First-principles data

HSE predicts that C6H4O4N2·2H2O [P-1] has a calculated bandgap of 3.91 eV.

r²SCAN predicts that LaMoRuP2 [#119] has a calculated bandgap of 0.00 eV.

HSE gives silicon dioxide (SiO2) [#40] a calculated bandgap of 7.47 eV. Experiment gives SiO2 (amorphous, fused silica) a band gap of 8.9 eV.

HSE predicts that K3Cr(CO3)(PO4) [P21/m] has a calculated bandgap of 4.01 eV.

HSE gives C9H14AgN5S3 [#176] a calculated bandgap of 4.33 eV.

r²SCAN predicts that LaAg6Al6 [#71] has a calculated bandgap of 0.00 eV.

r²SCAN predicts that HfNi4Al3 [P4/mmm] has a calculated bandgap of 0.00 eV.

HSE predicts that ordered HfSe1.5S0.5 [#31] has a calculated bandgap of 1.28 eV. Measurements on HfSe1.5S0.5 (alloy, P-3m1) find a band gap of 1.35 eV (300 K, optical absorption edge).